Calculated properties

At the r²SCAN level, orthorhombic V₅Ru₆Rh (Immm) shows an energy above hull of 49 meV/atom, a cohesive energy of 5.82 eV/atom, a states at Fermi level of 0.81 per eV per atom, an unenhanced Sommerfeld coefficient of 22.8 mJ/(mol K²) and a density of 9.90 g/cm³.
According to r²SCAN, orthorhombic LaFeCuAl₅ (Imm2) has an energy above hull of 49 meV/atom, a cohesive energy of 4.17 eV/atom, a states at Fermi level of 0.27 per eV per atom, an unenhanced Sommerfeld coefficient of 5.04 mJ/(mol K²) and a density of 4.66 g/cm³.
At the LDA level, HgY (Pm-3m) shows a mean linear thermal expansion coefficient at 300 K of 12.53 10⁻⁶/K, a mean Grüneisen parameter at 300 K of 1.735, a heat capacity at constant pressure at 300 K of 51.42 J/(mol K) and an entropy at 298.15 K of 100.76 J/(mol K).
At the r²SCAN, harmonic level, kesterite Cu2ZnSnSe4 (I-4) shows a vibrational entropy at 298 K by r2SCAN of 306.4 J/(mol K), a highest phonon at Γ without the LO shift by r2SCAN of 225 cm⁻¹, a most imaginary phonon (negative, or 0 if there is none) by r2SCAN of 0 cm⁻¹, a lowest optical phonon at Γ (negative if imaginary) by r2SCAN of 61 cm⁻¹, a mean phonon frequency by r2SCAN of 142 cm⁻¹ and a zero-point energy by r2SCAN of 26.3 meV per atom. Experiment gives Cu2ZnSnSe4 (I-4) a highest zone-centre phonon of 236 cm⁻¹ (powder, Raman).
According to PBEsol+DMFT, orthorhombic Pb₃ZrTiRuO₉ (Amm2) ((100) plane strained biaxially by +1.2%) has an electronic heat capacity coefficient γ of 29.87 mJ/(mol K²).
According to r²SCAN, harmonic, monoclinic Li₄ZnTeO₆ (C2/m) has a ratio of the lowest phonon gap's upper edge to its lower (1 if there is no gap) by r2SCAN of 1, a zero-point energy by r2SCAN of 69.8 meV per atom and a vibrational entropy at 298 K by r2SCAN of 200 J/(mol K).
At the PBEsol+DMFT level, trigonal Ti₆N (P3̄1m) shows an electronic heat capacity coefficient γ of 19.306 mJ/(mol K²).
At the r²SCAN level, rhombohedral Y₃Cu₈Zn (R3m) shows an energy above hull of 72 meV/atom, a cohesive energy of 3.92 eV/atom, a states at Fermi level of 0.62 per eV per atom, an unenhanced Sommerfeld coefficient of 17.5 mJ/(mol K²) and a density of 7.38 g/cm³.
At the r²SCAN level, tetragonal BaPdCuGa₂ (P4/nmm) shows an energy above hull of 71 meV/atom, a cohesive energy of 3.61 eV/atom, a states at Fermi level of 0.47 per eV per atom, an unenhanced Sommerfeld coefficient of 5.50 mJ/(mol K²) and a density of 7.01 g/cm³.
At the GGA-PBEsol level, cubic MgTaCu₂ (Fm3̄m) shows a lowest optical phonon at the zone centre (negative if imaginary) of 137.1 cm⁻¹, a mean linear thermal expansion coefficient at 300 K of 10.67 10⁻⁶/K, a mean Grüneisen parameter at 300 K of 1.685, a heat capacity at constant pressure at 300 K of 96.20 J/(mol K) and an entropy at 298.15 K of 136.12 J/(mol K).
At the r²SCAN level, cubic Ca₃Ni₄Ge₄ (I4̄3m) shows an energy above hull of 0.0 meV/atom, a cohesive energy of 4.24 eV/atom, a states at Fermi level of 0.69 per eV per atom, an unenhanced Sommerfeld coefficient of 17.8 mJ/(mol K²) and a density of 5.53 g/cm³.
According to r²SCAN, crystalline PtPb₂ has a volume change on forming from the elements of -7.93 %, a heat of formation of -49.5 kJ/mol, an energy above competing phases of 16.5 kJ/mol, a Young's modulus of 45.9 GPa, a bulk modulus of 83 GPa and a shear modulus of 16 GPa.
According to r²SCAN, cubic Sr₂Ru₂O₇ (Fd3̄m) has an energy above hull of 81 meV/atom, a cohesive energy of 5.17 eV/atom, a states at Fermi level of 0.22 per eV per atom, an unenhanced Sommerfeld coefficient of 5.8 mJ/(mol K²) and a density of 5.71 g/cm³.
At the r²SCAN+rVV10, harmonic level, trigonal InGeTe (P3m1) shows a top of the phonon spectrum by r2SCAN of 138 cm⁻¹, a vibrational entropy at 298 K by r2SCAN of 149.1 J/(mol K), a most imaginary phonon (negative, or 0 if there is none) by r2SCAN of 0 cm⁻¹, a root-mean-square displacement of Te along one axis at 0 K by r2SCAN of 0.0439 Å, a mean frequency of Te's vibrations by r2SCAN of 81 cm⁻¹ and a mean force constant of Te by r2SCAN of 54 N/m.
According to r²SCAN, monoclinic Li₃MnV₂Se₆ (C2/m) has an energy above hull of 13 meV/atom, a cohesive energy of 3.82 eV/atom, a states at Fermi level of 0.23 per eV per atom, an unenhanced Sommerfeld coefficient of 6.6 mJ/(mol K²) and a density of 4.82 g/cm³.
According to r²SCAN, Y2IrPt3Ge4 (P-4m2) has an energy above hull of 14 meV/atom, a cohesive energy of 5.71 eV/atom, a states at Fermi level of 0.44 per eV per atom, an unenhanced Sommerfeld coefficient of 10.3 mJ/(mol K²), a density of 11.44 g/cm³ and a formation energy with spin-orbit coupling of -0.906 eV/atom.
At the PBEsol+DMFT level, cubic VCo₃ (Pm3̄m) shows an electronic heat capacity coefficient γ of 11.612 mJ/(mol K²).
At the PBEsol+DMFT level, tetragonal VHfS₄ (I4̄) shows an electronic heat capacity coefficient γ of 54.828 mJ/(mol K²).
At the r²SCAN level, monoclinic SrAu₄Ge₂ (C2/m) shows an energy above hull of 36 meV/atom, a cohesive energy of 3.69 eV/atom, a states at Fermi level of 0.20 per eV per atom, an unenhanced Sommerfeld coefficient of 3.36 mJ/(mol K²), a density of 11.25 g/cm³ and a formation energy with spin-orbit coupling of -0.362 eV/atom.
At the r²SCAN+DMFT at 600 K with a fixed double counting level, orthorhombic LuCoTl₂ (Pmma) (double counting: fixed, bands: r2scan, kelvin: 600) shows a magnetic ions' share of the states at the poorer edge of the gap by DMFT, taken as 0 if there is no gap or a wide band sets it of 0.00 % and an electronic heat capacity coefficient by DMFT of 19.2 mJ/(mol K²).
At the r²SCAN level, orthorhombic KFeUS₃ (Cmcm) shows an energy above hull of 0.0 meV/atom, a cohesive energy of 4.76 eV/atom, a states at Fermi level of 0.33 per eV per atom, an unenhanced Sommerfeld coefficient of 4.68 mJ/(mol K²), a density of 4.93 g/cm³ and a formation energy with spin-orbit coupling of -1.442 eV/atom.
According to r²SCAN, hexagonal Cr₄AlGeC₂ (P6̄m2) has an energy above hull of 12 meV/atom, a states at Fermi level of 0.47 per eV per atom, an unenhanced Sommerfeld coefficient of 8.88 mJ/(mol K²) and a density of 6.06 g/cm³.
At the r²SCAN level, Sr2ScPd4Sb3 (P-4m2) shows an energy above hull of 81 meV/atom, a cohesive energy of 4.08 eV/atom, a states at Fermi level of 0.61 per eV per atom, an unenhanced Sommerfeld coefficient of 14.4 mJ/(mol K²), a density of 7.29 g/cm³ and a formation energy with spin-orbit coupling of -0.905 eV/atom.
At the r²SCAN, harmonic, at constant volume level, monoclinic TlNbO₄ (P2/c) shows a harmonic heat capacity at 298 K by r2SCAN of 117.6 J/(mol K).
According to r²SCAN, tetragonal La₉In₄C (I4/m) has an energy above hull of 18 meV/atom, a cohesive energy of 4.24 eV/atom, a states at Fermi level of 0.60 per eV per atom, an unenhanced Sommerfeld coefficient of 19.7 mJ/(mol K²) and a density of 6.28 g/cm³.
At the r²SCAN level, orthorhombic CdSnPSb (I2₁2₁2₁) shows a lowest optical phonon at the zone centre (negative if imaginary) of 44.94 cm⁻¹, a mean linear thermal expansion coefficient at 300 K of 5.374 10⁻⁶/K, a mean Grüneisen parameter at 300 K of 0.634, a heat capacity at constant pressure at 300 K of 94.52 J/(mol K) and an entropy at 298.15 K of 156.64 J/(mol K).
At the r²SCAN level, tetragonal FeCoPt (I4mm) shows an energy above hull of 64 meV/atom, a cohesive energy of 5.23 eV/atom, a states at Fermi level of 0.54 per eV per atom, an unenhanced Sommerfeld coefficient of 3.81 mJ/(mol K²), a density of 13.27 g/cm³ and a formation energy with spin-orbit coupling of -0.195 eV/atom.
At the PBEsol+DMFT level, PtPdAgGa (Cmm2) shows an electronic heat capacity coefficient γ of 2.420 mJ/(mol K²).
According to r²SCAN+rVV10, amorphous Si81N19 at 2.289 g/cm³ (remark: a learned potential made the glass) has a vibrational entropy at 300 K of 2.14 k_B per atom and a zero-point energy of 71.2 meV/atom.
At the r²SCAN level, orthorhombic HfMnFe (Imma) shows an energy above hull of 59 meV/atom, a cohesive energy of 4.92 eV/atom, a states at Fermi level of 0.57 per eV per atom, an unenhanced Sommerfeld coefficient of 4.05 mJ/(mol K²), a density of 10.96 g/cm³ and a formation energy with spin-orbit coupling of -0.170 eV/atom.
According to r²SCAN+rVV10, a-La₂O₃-SiO₂-TiO₂ (29.9 mol% La₂O₃ and 24.7 mol% TiO₂, balance SiO₂) (remark: a learned potential made the glass) has a vibrational entropy at 300 K of 2.39 k_B per atom and a zero-point energy of 75.6 meV/atom.
At the r²SCAN level, monoclinic Na₂LaPaS₄ (P2/m) shows an energy above hull of 49 meV/atom, a cohesive energy of 4.93 eV/atom, a states at Fermi level of 0.26 per eV per atom, an unenhanced Sommerfeld coefficient of 4.96 mJ/(mol K²), a density of 4.62 g/cm³ and a formation energy with spin-orbit coupling of -1.889 eV/atom.